First-principles data

crystal & space group & case & method & remark & result & measured \\
\hline
L21 NbCo2Al & - & - & optB88-vdW & - & density of states within about 0.2 eV of the Fermi level 0.340 states/eV per atom; mean Fermi velocity 3.128 10⁵ m/s; spin polarisation near the Fermi level 59.09 %; largest spin moment on one atom 0.996 μB & ordered moment = 0.67 μB (for Co) \\
SrCuMgGaS4 & P31 & - & DFT-r2SCAN & - & bulk modulus 57 GPa & - \\
Cu2CoBr5 & Cm & - & r2SCAN+U+rVV10 & - & magnetisation 0.10 T; spin polarisation at Fermi level 100 % & - \\
Mg0.625Zn0.375Al2O4 & Fd-3m, #227 & chemically disordered alloy & DFT-r2SCAN & - & formation energy -3.12 eV per atom & - \\
zinc-blende ZnTe & - & diffusion of interstitial manganese, singly positive, unpaired electrons: 4 & RPA+ on r2SCAN's orbitals & this method missed its lab check & migration barrier (in all three dimensions) 0.44 eV & - \\
sodium tetrahydrogallate(0 0 1) & Cmcm, #63 & H-terminated, with NaGaH2 beneath, from the bulk band edges & DFT-r2SCAN & - & surface ionization energy 6.88 eV & - \\
SrFI/HgI2 bilayer & - & - & HSE06 with r2SCAN's spin-orbit shift & - & theoretical lower sheet's gap 2.56 eV; theoretical upper sheet's gap 5.42 eV & - \\
NaGeBO4 & I-4 & - & DFT-r2SCAN & - & bulk modulus 97 GPa & - \\
LaMg15 & P-6m2 & - & DFT-r2SCAN & - & unscreened plasma energy of free electrons 3.71 eV; least unscreened plasma energy over polarisations 2.50 eV; lowest plasmon 10.83 eV; plasmonic quality −ε1/ε2 at 633 nm 1.7; sunlight absorbed by an opaque piece 17 %; daylight through a 10 nm film 22 % & - \\
K2CuTaSe4 & Fddd, #70 & - & DFT-r2SCAN & - & density 4.49 g/cm³; energy above competing phases -9 meV/atom; cohesive energy 4.07 eV/atom & - \\
CaYIn2 & Fm-3m & - & DFT-r2SCAN & - & interband ε2 (0.5 eV) 21; interband ε2 (0.75 eV) 20; interband ε2 (1 eV) 17; interband ε2 (1.25 eV) 18; interband ε2 (1.5 eV) 19; interband ε2 (2 eV) 29 & - \\
orthorhombic lead monoxide & - & copper substituting for lead (Cu_Pb) & the study of a defect (r2SCAN+rVV10, along one configuration coordinate) & - & width of the defect's emission band at half its height, at 300 K 0.54 eV; defect's Huang-Rhys factor 12.8 & - \\